Simulation summary

Within r2SCAN, SrAl2P2 in P63/mmc (at 300 K) is found to have a frequency at 50% cumulative lattice thermal conductivity of 75 1/cm and a frequency at 90% cumulative lattice thermal conductivity of 199 1/cm.
stannite-type CZSiS was studied in r²SCAN+SOC, where its Seebeck coefficient at zero doping and T = 900 K equals -622 μV K⁻¹.
Ti2V2ZnAlC2 in No. 44 was studied in LDA, where its electronic DOS in a window of about ±0.4 eV centered on the Fermi energy equals 0.533 states/eV per atom.
Electrons in SrSi7P10 in No. 1 was studied in r²SCAN+SOC (remark: The undoped crystal's own electrons and holes change the coefficient by 10 μV/K or more up to 10¹⁸ per cm³ at 900 K, and the second set's often at heavier doping and lower temperature too. Those values hang on the gap, and on giving electrons and holes the same relaxation time. r2SCAN usually makes a gap too narrow. HSE06 gives these bands a gap of 1.36 eV), where its largest ratio of power factor to scattering time at 300 K with a thermopower of at least 100 μV/K in magnitude equals 8.4 ×10¹⁰ W/(m K² s).
C14H14N4O6 in No. 2 was studied in r²SCAN+D3(BJ), where its b-axis length equals 7.405 angstrom, its c equals 12.36 angstrom, its D_calc equals 1.685 g/cm3, its average distance from each atom to its closest neighbor equals 1.135 angstrom and its distance from hydrogen to the closest atom in its first coordination shell equals 1.017 angstrom. In experiments on it, a = 3.671, b = 7.603, c = 12.478 Å (single crystal, 100 K, single-crystal X-ray diffraction, on the paper's own axes).
TaRuSi in P-6m2 was studied in PET-OMat-S (machine-learned potential), where its bulk modulus B_0 equals 223 GPa.
ordered Cd0.25Zn0.75Se in No. 160 was studied in PBEsol, where its minimum optical phonon frequency ω_min at the Γ point (imaginary modes negative) equals 33.08 1/cm, its directionally averaged lattice thermal conductivity κ_L at 300 K equals 6.407 W/mK, its phonon thermal conductivity perpendicular to the c-axis at 300 K equals 7.106 W/mK and its direction-averaged lattice contribution to the thermal conductivity at 300 K with every element isotopically pure equals 6.605 W/mK.
Hf2TiNbN4 in P4/mmm was studied in r2SCAN, where its formation energy per atom equals -1.7 eV atom⁻¹.
Ca2AgCu6Pt7O24 in No. 2 was studied in r²SCAN+U, where its formation energy per atom equals -1.0 eV atom⁻¹.
La5BiSe4 in No. 71 was studied in r²SCAN+rVV10, where its ħω_p equals 4.07 eV, its root-mean-square Fermi velocity equals 5.85 ×10⁵ m/s, its product of electrical resistivity ρ and carrier mean free path λ equals 18.1 ×10⁻¹⁶ Ω m², its smallest principal plasma frequency equals 3.30 eV, its maximum plasma frequency equals 4.66 eV and its product of resistivity and electron mean free path along the most favourable axis equals 14.7 ×10⁻¹⁶ Ω m².
Within HSE06, the SrCuSbOSe2 (10-1) surface in No. 11 (terminated by Cu over Se, from the bulk band edges) is found to have a surface electron affinity χ of 3.2 eV.
MgCdSeS in R3m was studied in r²SCAN+rVV10, where its volume equals 25 Å3/atom.